Q: What does r²SCAN+rVV10 give for Rb2Cu4Se3 [Fmmm]?
A: The net magnetic moment is 0.00 μB per atom.

Q: What does r²SCAN, of the electrons alone, at long wavelengths give for WO3 [P6mm]?
A: The refractive index is 2.240 and the birefringence is 0.356.
Experimentally, WO3 (P21/c) has a refractive index of 2.5 (single crystal, 298 K, mean of principal indices, modified Chaulnes method) and a size of the birefringence of 0.42 (single crystal, 298 K, maximum birefringence, modified Chaulnes method).

Task: estimate the LDA result for HfNb3C4 [Pm-3m].
Answer: density of states within about 0.4 eV of the Fermi level 0.327 states/eV per atom, shear modulus (Hill average) 222.4 GPa, Young's modulus (Hill average) 541.2 GPa, highest zone-centre vibration of the computed cell 661.9 cm⁻¹, energy of mixing from HfC and NbC in the Fm-3m structure 2.544 meV/atom and Poisson's ratio (Hill average) 0.217

Q: What does SevenNet-l3i5+D3(BJ) (machine-learned potential) give for a two-dimensional (2D) nanosheet of ordered Hf0.75Zr0.25NCl [Cm] (1-layer)?
A: The cleavage energy is 0.33 J/m².

Q: What does PBEsol give for zinc-blende BP [F-43m] (at 3 GPa)?
A: The mean electron effective mass is 0.31 electron masses.
As measured, BP (zincblende, F-43m) at ambient pressure has an electron mass of 0.67 m_e (300 K).

Task: estimate the GW (G0W0 from PBE) result for rutile-type SiO2 (+2% uniaxial deformation along [110]).
Answer: calculated smallest direct gap 8.024 eV
In experiments on unstrained SiO2 (P42/mnm), the optical gap is 8.75 eV (single crystal, 290 K, optical absorption threshold).

Q: What does r²SCAN give for ordered CuSe0.5Te0.5 [P-6m2] (-0.8% uniaxial deformation along [0001])?
A: The density of states within about 0.2 eV of the Fermi level is 0.572 states/eV per atom, the mean Fermi velocity is 6.387 10⁵ m/s, the energy relative to the unstrained cell is 0.107 meV/atom and the uniaxial stress, positive in tension is -0.353 GPa.

Task: estimate the r²SCAN+rVV10 result for rhombohedral Bi2Te3.
Answer: static dielectric constant 74.0
In the lab, it shows a static permittivity of 290 (single crystal, in the basal plane, 15 K, far-infrared reflectivity).

Q: What does PBEsol+DMFT at 600 K with a fixed double counting give for CsCrCoP2 [I-4m2] (double counting: fixed, kelvin: 600)?
A: The magnetic ions' share of the states at the poorer edge of the gap by DMFT, taken as 0 if there is no gap or a wide band sets it is 0.0 %.

Q: What does r²SCAN+rVV10 give for La2Bi [I4/mmm] (remark: the magnetic order is undecided)?
A: The largest atomic moment is 0.20 μB, the magnetisation is 0.05 T, the size of the spin polarisation at Fermi level is 13 % and the lead of parallel spins over the best other order is 1 meV per magnetic atom.

Task: estimate the r²SCAN result for CsZr2Se6 [Immm].
Answer: density 5.38 g/cm³, energy above competing phases 14 meV/atom, cohesive energy 4.39 eV/atom and states at Fermi level 0.07 per eV per atom

Q: What does r²SCAN give for Ra2AgBi [Fm-3m]?
A: The formation energy is -0.68 eV per atom.

Task: estimate the PBEsol result for MoRuNiAl [P4mm].
Answer: calculated band gap 0.00 eV

Task: estimate the PBE result for Ba2NdBiO6 [C2/m].
Answer: density 7.02 g/cm³ and energy above competing phases -62 meV/atom

Task: estimate the r²SCAN+rVV10 result for Ca2Cu2I [P-6m2].
Answer: share of sunlight that a flat surface absorbs 49 %, plasmonic quality −ε1/ε2 at 633 nm 0.22 and reflectance at 633 nm 57 %

Task: estimate the r²SCAN result for Ta3N5 [C2/m].
Answer: volume 12.9 Å³ per atom
Measurements on Ta3N5 (Cmcm) find a volume of 12.73 Å³/atom (diffraction).

Task: estimate the r²SCAN result for ordered Na0.5Li0.5Pd [P-6m2] (wavelength: 633, thickness: 10).
Answer: least plasma energy over polarisations 3.68 eV, reflectance at 633 nm 57 %, plasmonic quality −ε1/ε2 at 633 nm 0.62, lightness L* 81, redness a* -3 and yellowness b* 6

Task: estimate the PBE result for Au3Cd [Pm-3m] (at 3 GPa).
Answer: lowest optical phonon at the zone centre (negative if imaginary) 71.03 cm⁻¹

Q: What does WC give for ordered Si0.5Ge0.25Sn0.25 [P-4m2] (-2% equibiaxial strain in (001))?
A: The volume is 24.0 Å³ per atom.

Task: estimate the PBEsol result for CuAu-ordered Ga2SbAs [P-4m2].
Answer: volume 25.6 Å³ per atom

Task: estimate the r²SCAN+rVV10 result for YSb [F-43m].
Answer: calculated widest gap near the Fermi level 1.696 eV and calculated gap between filled and empty levels 1.696 eV

Q: What does vdW-DF2 give for YAl2 [Fd-3m]?
A: The density of states within about 0.2 eV of the Fermi level is 0.586 states/eV per atom.

Task: estimate the PBEsol result for A15 Zr3Sn (remark: doubtful).
Answer: electron-phonon coupling constant λ 1.058 and electrons' mean free path at 300 K 1.290 nm

Task: estimate the r²SCAN result for LiCuFeF6 [C2].
Answer: density 3.92 g/cm³, energy above competing phases 52 meV/atom and cohesive energy 4.14 eV/atom